DFT results

| Compound | Space group | Theory | Result | experiment |
|---|---|---|---|---|
| Nb1 Pd1 Te2 | P2_1/c | r²SCAN+rVV10 | quadrupole coupling size (Nb) 36.3 MHz; highest NQR line (Nb) 5.86 MHz | - |
| NiZrS2 | Pnma | r²SCAN | interband onset 0.32 eV; sunlight absorbed by an opaque piece 56 %; daylight through a 10 nm film 39 %; width of hyperbolic range 0.00 eV; mean interband ε2 from 800 to 2500 nm 20 | - |
| cubic perovskite potassium vanadium trifluoride | - | r²SCAN+U | shear modulus 37.5 GPa; Young's modulus 96.6 GPa; Poisson ratio 0.29; density 3.45 g/cm³; hydrostatic bulk modulus 75.4 GPa; universal anisotropy index 1.6 | - |
| Al1 Lu3 O6 (0001) surface | R-3 | r²SCAN | surface energy 1.67 J/m2 | - |
| Ba4 Fe2 Mo1 O12 W1 | C2 | r²SCAN+U shifted to the HSE06 gap | refractive index at long wavelengths 2.35; electronic permittivity 5.51; refractive index at 589 nm 2.44; birefringence at long wavelengths 0.065; birefringence at 589 nm 1.310; onset of direct absorption at 1 per μm 1.78 eV | - |
| ordered Zr0.5Ti0.5Cu | P4/mmm | r²SCAN | site moments (Zr) 0.50 μB; site moments (Ti) 0.52 μB; site moments (Cu) 0.09 μB | - |
| Ru2 V1 Zn1 | Cmcm | r²SCAN | quadrupole coupling size (Ru) 36.3 MHz; highest NQR line (Ru) 10.2 MHz; field gradient Vzz (Zn) -0.89 ×10²¹ V/m²; field gradient's asymmetry (Zn) 0.31; quadrupole coupling size (Zn) 2.61 MHz; highest NQR line (Zn) 0.769 MHz | - |
| Ge3 Ti5 | P6_3/mcm | AM05 | volume 15.6 Å³/atom | volume 16.06 Å³/atom (diffraction) |